Simulation summary

Task: estimate the r2SCAN meta-GGA result for Ce₃NCl₃ (P2₁/m, #11).
Answer: mean atomic volume 24.2 Å^3/atom

Q: What does r2SCAN meta-GGA give for HfSb (P213)?
A: The mean atomic volume is 22.1 Å^3/atom.

Task: estimate the GGA-PBEsol result for Pd3Cd (P63/mmc).
Answer: mean atomic volume 15.5 Å^3/atom

Q: What does RPBE give for V₆O₁₃ (C2/m, #12) (remark: it relaxed far from the starting structure)?
A: The mean atomic volume is 14.2 Å^3/atom.
Experimentally, V6O13 (C2/m) has a volume of 11.49 Å³/atom (diffraction).

Q: What does MACE-MPA-0 (machine-learned potential) give for BaYPdNiO₅ (P4mm, #99) (at 7.5 GPa)?
A: The mean atomic volume is 12.8 Å^3/atom.

Q: What does r2SCAN meta-GGA give for LiPtBi2 (P-3m1)?
A: The mean atomic volume is 23.3 Å^3/atom.

Q: What does r2SCAN meta-GGA give for Nb₄Sn₃ (I4/mmm, #139)?
A: The mean atomic volume is 19.6 Å^3/atom.

Q: What does SCAN give for Hf₂GaN (R3m, #160) (at 5 GPa)?
A: The mean atomic volume is 14.7 Å^3/atom.

Q: What does r2SCAN meta-GGA give for Nb7Co6 (R-3m)?
A: The mean atomic volume is 14.4 Å^3/atom.

Task: estimate the PET-OMat-S (machine-learned potential) result for AuSn (Pnma, #62).
Answer: mean atomic volume 22.7 Å^3/atom
In the lab, AuSn (P63/mmc) shows a volume of 22.35 Å³/atom (diffraction).

Q: What does r2SCAN meta-GGA give for AuSn₄InSb₄ (P2, #3) (remark: doubtful: this method may have relaxed the cell to another structure than the given one)?
A: The mean atomic volume is 28.0 Å^3/atom.

Q: What does r2SCAN meta-GGA give for CaPtAuAl2 (P4/nmm)?
A: The mean atomic volume is 19.5 Å^3/atom.

Q: What does PET-OMat-S (machine-learned potential) give for IrCoRhAl₄ (Amm2, #38)?
A: The mean atomic volume is 14.4 Å^3/atom.

Task: estimate the r2SCAN+rVV10 result for RbPb₃Cl₇ (C2/m, #12).
Answer: mean atomic volume 29.5 Å^3/atom

Q: What does r2SCAN+rVV10 give for Bi₃Se₂S₂ (C2/m, #12)?
A: The mean atomic volume is 29.4 Å^3/atom.

Q: What does BEEF-vdW give for MgSiAs₂ (Cm, #8)?
A: The mean atomic volume is 24.4 Å^3/atom.